Calculated properties

With DFT-LDA, we obtain for HgCdBeS₃ in Cm a theoretical E_gap of 0.9 eV. With r2SCAN + spin-orbit coupling, we obtain for GdLiRb₂F₆ in Fm3̄m a μ_orb of Gd (spins ∥ a) of 0.012 μB. With PET-OMat-S+D3(BJ) (machine-learned potential), we obtain for BeMg₅S₃Te₃ in Cm a cell volume per atom of 25 Å³/atom. Calculations on CoFe₂Si in Immm with r2SCAN meta-GGA yield an imaginary part of the interband dielectric function at 3 eV of 15 and an imaginary part of the interband dielectric function at 5 eV of 7.5. Calculations on the (11-2) surface of PtIn in C2/m with r2SCAN meta-GGA yield an E_surf of 1.2 J m-2. Calculations on K₄Nb₈SiO₃₄P₄ in P4̄m2 with r2SCAN meta-GGA yield a m_e* of 7.20 m_0. Calculations on GdNaK₂F₆ in Fm3̄m with r2SCAN meta-GGA yield a magnetic moment of 0.7 μB/atom. Experiment gives Au (Fm-3m) a volume of 16.96 Å³/atom (diffraction). With vdW-DF3-opt2, we obtain for fcc Au a cell volume per atom of 18 Å³/atom. Calculations on Rh₂Y₂Mg in Immm with HSE06 hybrid DFT yield a lowest zone-center optical phonon frequency (negative if imaginary) of 94.61 1/cm. Calculations on Y₂Te₃ in C2/m with r2SCAN+rVV10 yield a per-axis rms displacement of Y atoms from equilibrium at 0 K of 0.042 Å and a per-axis rms displacement of Te atoms from equilibrium at 0 K of 0.040 Å. With r2SCAN+rVV10, we obtain for BiSr₄AsN in Cmcm a number of electrons in occupied 4p states per As atom of 4.8, an arsenic 4p band centre (filled states only, Fermi level at zero) of -0.75 eV, a number of electrons in occupied 2p states per N atom of 4.7 and a nitrogen 2p band centre (filled states only, Fermi level at zero) of -1.17 eV. With HSE06 hybrid DFT, we obtain for a hydrogen interstitial defect in amorphous Sc₀.₄O₀.₆ (mean value for the sites sampled) (remark: this method failed its lab check; a learned potential made the glass) a (+/0) thermodynamic transition level above the valence band edge of 5.01 eV, a (+/0) thermodynamic transition level below the conduction band edge of 0.48 eV, a (0/-) thermodynamic transition level above the valence band edge of 2.50 eV, a (0/-) thermodynamic transition level below the conduction band edge of 2.98 eV, a (+/-) thermodynamic transition level above the valence band edge of 3.76 eV and a (+/-) thermodynamic transition level below the conduction band edge of 1.73 eV. Calculations on FeWP in P2₁/m with r2SCAN meta-GGA yield a Fermi-level density of states of 0.64 per eV per atom. With r2SCAN meta-GGA, we obtain for GaNiY in Pnma a superconducting energy gap of 0.14 meV, a London penetration length of 69 nm, a coherence length of 380 nm, an electronic heat capacity coefficient renormalised by electron-phonon coupling of 6.3 mJ/(K² mol of formula units), a D(E_F) including both spins of 0.59 per eV per atom and a plasma energy ħω_p of 3.5 eV. Calculations on C₁₂H₁₈N₈O₂ in P1̄ with r2SCAN+rVV10 shifted to the HSE06 gap yield a photon energy hν at the 1 per micron onset of direct absorption of 5.18 eV, a theoretical onset energy in excess of the band gap E_g of 0.12 eV, a photon energy hν at the 10 per micron onset of direct absorption of 5.25 eV, a linear absorption coefficient (direct transitions, 589 nm) of 0.00 per μm and an ideal solar cell efficiency η (thickness L = 0.5 μm, direct absorption) of 0.0 %. With r2SCAN meta-GGA, we obtain for the 119Sn Mössbauer spectrum of Zr8Sn2Sb in C2/m a Sn IS vs. CaSnO₃ or SnO₂ of 1.66 mm/s, a quadrupole splitting (QS) at the Sn site of -0.57 mm/s, a main component V_zz of the EFG tensor at Sn of 6.82 ×10²¹ V/m² and a η_Q(Sn) of 0.03. With r2SCAN meta-GGA, we obtain for AuCaSrP in F4̄3m a density-of-states mass of conduction electrons of 1.3 m_0, a 300 K effective density of conduction-band states N_C of 3.6e+19 cm^-3, a spacing of the two lowest CBs of 1.16 eV, a m_h of 0.20 m_0, a m_h* (DOS) of 0.77 m_0 and an effective valence band density of states (300 K) of 1.7e+19 cm^-3. Calculations on the P4/nmm ThOTe (001)/P2₁/m HfSe₃ (001) interface with r2SCAN+rVV10 yield a work of separation (WoS) of 0.261 J m-2, a minimum interfacial distance of 3.75 Å and a dipole-induced potential shift at the interface of 0.120 eV. With r2SCAN+U, we obtain for CrEuF₅ in P2₁/c a free-carrier plasma frequency of 0.70 eV, a root mean square (RMS) electron velocity on the Fermi surface of 0.56 ×10⁵ m/s, a ρλ of 103 ×10⁻¹⁶ Ω m², a minimum plasma frequency of 0.25 eV, a largest principal plasma frequency of 1.15 eV and a figure of merit ρλ along the optimal transport axis of 51.1 ×10⁻¹⁶ Ω m². With HSE06 hybrid DFT, we obtain for a random alloy of GeSeS in I-42d a band gap from the valence band maximum to the conduction band edge near k = (0.23, 0, 1) of 2.88 eV and an E_g to the CB edge at the BZ-boundary k-point (0.5, 0.5, 0) of 3.05 eV. With r2SCAN meta-GGA, we obtain for Ta₂Hf₂Y₃LaN₁₀ in P1 a modulus of elasticity in shear of 74 GPa and an E of 191 GPa. Calculations on Ni₃Ge₂S₂ in R3̄m with r2SCAN meta-GGA yield a main component V_zz of the EFG tensor at Ni of 1.14 ×10²¹ V/m², a η_Q(Ni) of 0.26, an abs(C_Q) for Ni of 4.47 MHz, a maximum nickel nuclear quadrupole resonance (NQR) frequency of 2.26 MHz and a main component V_zz of the EFG tensor at S of 0.03 ×10²¹ V/m². With r2SCAN+rVV10, we obtain for 1L GaSe/CuZn (110) a W_ad (unrelaxed) of 0.339 J m-2, a sheet-to-surface distance of 3.17 Å, a contact work function of 4.83 eV and a sheet-induced vacuum level shift of -0.533 eV. Calculations on InZn₂AgS₄ in I4̄2m with r2SCAN meta-GGA yield an average Bader charge of Ag of 0.40 e, an average Bader charge of Zn of 0.97 e, an average Bader charge of In of 1.35 e and an average Bader charge of S of -0.93 e.